Calculated properties

Rb2CaZnF6 (Fm-3m) (on the lattice of Rb2CaCdF6) was studied in HSE06+BSE, where its binding energy of the lowest zero-momentum exciton equals 2.319 eV, its energy of the first bright exciton equals 6.654 eV and its refractive index at λ = 589 nm from the Bethe–Salpeter equation equals 1.528.

Within r2SCAN+SOC, Ba2Zn4Bi3P (C222) (remark: doubtful) is found to have a density of states N(E) averaged over approximately E<sub>F</sub> ± 0.2 eV of 0.252 states/eV per atom.

SO<sub>3</sub> (P2<sub>1</sub>/c, #14) was studied in r2SCAN+rVV10, where its elastic stiffness constant C<sub>44</sub> equals 8.3 GPa, its elastic stiffness constant C<sub>55</sub> equals 8.0 GPa, its elastic stiffness constant C<sub>66</sub> equals 14.0 GPa, its elastic stiffness constant C<sub>15</sub> equals 2.4 GPa, its elastic stiffness constant C<sub>25</sub> equals 2.2 GPa and its elastic stiffness constant C<sub>35</sub> equals -1.3 GPa.

Within r2SCAN+rVV10, P63/mmc Ru(10-10) on I4/mmm Sr2ZnN2(110) (remark: this method failed a lab check: work of separation) is found to have a W<sub>sep</sub> of 2.33 J/m^2.

Within r2SCAN+rVV10, NaLiTlBr<sub>3</sub> (P2<sub>1</sub>/m, #11) is found to have an E<sub>hull</sub> of 39 meV atom⁻¹, an E<sub>coh</sub> of 3.05 eV per atom, a mass per unit volume of 4.52 g/cm³ and a formation energy with SOC of -1.427 eV per atom.

Within r2SCAN, Ba2OsN4 (P21/m) is found to have a hole effective mass along the b axis of 6.5 m0, a hole effective mass at 14 degrees from the direction perpendicular to the bc plane of 19 m0 and an effective mass of holes at 14° to the c-axis of 22 m0.

Within r2SCAN, TiTa<sub>3</sub>N<sub>4</sub> (Pm-3m, #221) (remark: has imaginary modes) is found to have a minimum phonon frequency (negative if imaginary) of -203 cm⁻¹ and a phonon cutoff frequency of 629 cm⁻¹.

CsMgI<sub>3</sub> (P6<sub>3</sub>/mmc, #194) was studied in G0W0 from r2SCAN, where its smallest vertical quasi-particle gap at the G₀W₀ level with an r²SCAN reference equals 5.57 eV and its energy difference between the lowest direct and fundamental quasiparticle gaps (G₀W₀, r²SCAN starting point) equals 0.17 eV. In the lab, it shows a band gap of 4.8 eV (CsNiCl3 type, approximate value).

Within Boltzmann equation in the hybrid HSE06, PdCrF<sub>6</sub> (P-1, #2) is found to have a ratio of coherences' conductivity κ<sub>C</sub> to total lattice thermal conductivity at room temperature (Boltzmann equation, HSE06) of 3.54 % and a mean relative phonon linewidth at room temperature (HSE06) of 2.4 %.

MgRhPd<sub>6</sub> (P4/mmm, #123) was studied in r2SCAN, where its mean Bader atomic volume of magnesium equals 5.3 Å^3, its mean Bader atomic volume of rhodium equals 14.8 Å^3 and its mean Bader atomic volume of palladium equals 16.6 Å^3.

CdI2-type SnSe<sub>2</sub> was studied in HSE06+D3, where its formation energy per atom equals -0.4 eV per atom. Experimentally, SnSe2 (P-3m1) has a formation enthalpy of -120 kJ/mol (298 K, thermochemical tables).

La<sub>8</sub>Co<sub>4</sub>In (C2/m, #12) was studied in r2SCAN, where its fractional change in magnetic moment per fractional change in volume equals 5.18 and its hydrostatic bulk modulus equals 38.6 GPa.

Within vdW-DF-C09, TiTaNbRu<sub>3</sub> (P4mm, #99) is found to have a calculated band gap of 0.0 eV.

Within PBEsol, AuRhS<sub>2</sub> (R-3m, #166) (remark: without LO-TO splitting) is found to have an ω<sub>max</sub>(Γ) of 444 cm⁻¹.

Electrons in Ag3BiCd2O6 (C2/m) was studied in HSE06 + spin-orbit coupling, where its 600 K Seebeck coefficient when doped to 1e+18 carriers per cubic centimeter equals -435 μV K⁻¹, its 600 K Seebeck coefficient when doped to 1e+19 carriers per cubic centimeter equals -244 μV K⁻¹ and its 600 K Seebeck coefficient when doped to 1e+20 carriers per cubic centimeter equals -91 μV K⁻¹.

the PdSn<sub>4</sub>/β-Ga<sub>2</sub>O<sub>3</sub> (100) interface was studied in r2SCAN with HSE06 band edges (remark: this method failed its lab check), where its barrier height Φ<sub>Bn</sub> equals 0.84 eV and its barrier height Φ<sub>Bp</sub> equals 3.35 eV.

Within HSE06, Sn<sub>3</sub>As<sub>3</sub>P (I2<sub>1</sub>3, #199) is found to have a net spin moment of 0.0 μB per atom.

Within r2SCAN+rVV10, amorphous hafnium niobium yttrium oxide (Hf<sub>0.59</sub>Nb<sub>0.29</sub>Y<sub>0.12</sub>O<sub>2.085</sub>) (remark: a learned potential made the glass) is found to have a harmonic phonon specific heat at 100 K of 0.137 J/(g K), a harmonic phonon specific heat at 150 K of 0.205 J/(g K), a harmonic phonon specific heat at 200 K of 0.259 J/(g K), a harmonic phonon specific heat at 250 K of 0.299 J/(g K), a harmonic phonon specific heat at room temperature of 0.329 J/(g K) and a harmonic phonon specific heat at 400 K of 0.367 J/(g K).

Sc4RhInGa2 (R-3m) was studied in r2SCAN, where its scandium 3d occupation number per atom equals 1.9, its normalized first moment of the occupied Sc 3d projected density of states about E<sub>F</sub> equals -2.13 eV, its rhodium 4d occupation number per atom equals 8.4, its normalized first moment of the occupied Rh 4d projected density of states about E<sub>F</sub> equals -2.80 eV, its indium 5s occupation number per atom equals 1.2 and its normalized first moment of the occupied In 5s projected density of states about E<sub>F</sub> equals -6.29 eV.

Within BLYP, MnTiF<sub>6</sub> (P-1, #2) (-2% (010) biaxial strain) is found to have a calculated band gap of 1.2 eV.

Within r2SCAN + spin-orbit coupling, holes in monoclinic CsTaP₂O₈ (C2/m, No. 12) (remark: The holes are so heavy that they may hop rather than move in bands, which the calculation assumes) is found to have a peak τ-scaled power factor σS²/τ at room temperature of 7.4 ×10¹⁰ W/(m K² s), a peak τ-scaled power factor σS²/τ at 600 K of 9.3 ×10¹⁰ W/(m K² s) and a peak τ-scaled power factor σS²/τ at 900 K of 9.9 ×10¹⁰ W/(m K² s).

Within r2SCAN+rVV10, BaYbI<sub>4</sub> (P2/m, #10) is found to have an electron m* (∥ b) of 0.39 m0, an electron mass 16° off the ab-plane normal of 0.56 m0 and an electron effective mass m<sub>e</sub>* at 16° from a of 1.2 m0.

C8H16Br4S4Sn (Cmcm) was studied in r2SCAN+rVV10, where its calculated spin-orbit-corrected direct band-gap energy equals 1.70 eV.

Within r2SCAN, Y<sub>2</sub>W<sub>2</sub>C<sub>3</sub> (C2/m, #12) is found to have an electronic density of states at the Fermi level N(E<sub>F</sub>) of 0.21 per eV per atom.

Within r2SCAN+DMFT at 600 K with a fixed double counting, L12 FePd<sub>3</sub> (Pm-3m, #221) (double counting: fixed, kelvin: 600) is found to have a proportion of states on the magnetic ions at the poorer edge of the DMFT band gap, defined as 0 if the gap is absent or set by a broad band of 0.00 %.

Within r2SCAN, YRuSn<sub>2</sub> (Cmcm, #63) is found to have a principal component of the electric field gradient at the yttrium site of -7.32 ×10²¹ V/m², a quadrupole asymmetry parameter for yttrium of 0.82, a principal component of the electric field gradient at the ruthenium site of 5.88 ×10²¹ V/m², a quadrupole asymmetry parameter for ruthenium of 0.22, an unsigned quadrupole coupling constant (QCC) of Ru of 65.4 MHz and a highest nuclear quadrupole resonance frequency of ruthenium of 19.4 MHz.

In2AlP2As (I-4m2) (-1.6% biaxial strain in the (001) plane) was studied in PBEsol, where its V/N equals 24 Å³/atom.

Within r2SCAN+rVV10 with HSE06 band edges, Cmcm CaPtO<sub>3</sub> (010)/Pnma GeSe (100) is found to have a valence band offset ΔE<sub>v</sub> (positive if lower in GeSe) of -1.31 eV and a conduction band offset ΔE<sub>c</sub> (positive if lower in GeSe) of 0.463 eV.

Within r2SCAN, Pd<sub>8</sub>AsS<sub>2</sub> (C2/m, #12) is found to have a 400–700 nm absorption cross section per volume of a sphere in water in the small-particle limit of 17 μm²/μm³ and a 700–1350 nm absorption cross section per volume of a sphere in water in the small-particle limit of 5.4 μm²/μm³.

Eu<sub>2</sub>BN<sub>2</sub>Br (R-3m, #166) (absolute temperature 600 K) was studied in r2SCAN, where its phonon frequency at 50% of cumulative κ<sub>lat</sub> (grain size 100 nm) equals 59 cm⁻¹ and its phonon frequency at 90% of cumulative κ<sub>lat</sub> (grain size 100 nm) equals 94 cm⁻¹.

Within AM05, PbNb<sub>2</sub>O<sub>6</sub> (C2/m, #12) is found to have a transverse elastic wave velocity in the polycrystal of 2.651 km s⁻¹ and an elastic Debye temperature θ<sub>D</sub> of 358.3 K.

Within r2SCAN + spin-orbit coupling, Ba<sub>3</sub>V<sub>2</sub>Se<sub>8</sub> (R-3m, #166) (remark: The undoped crystal's own electrons and holes change the coefficient by 10 μV/K or more up to 10¹⁸ per cm³ at 900 K, and the second set's often at heavier doping and lower temperature too. Those values hang on the gap, and on giving electrons and holes the same relaxation time. r2SCAN usually makes a gap too narrow. HSE06 gives these bands a gap of 1.50 eV) is found to have an undoped Seebeck coefficient at 600 K of 610 μV K⁻¹ and an undoped Seebeck coefficient at 900 K of 448 μV K⁻¹.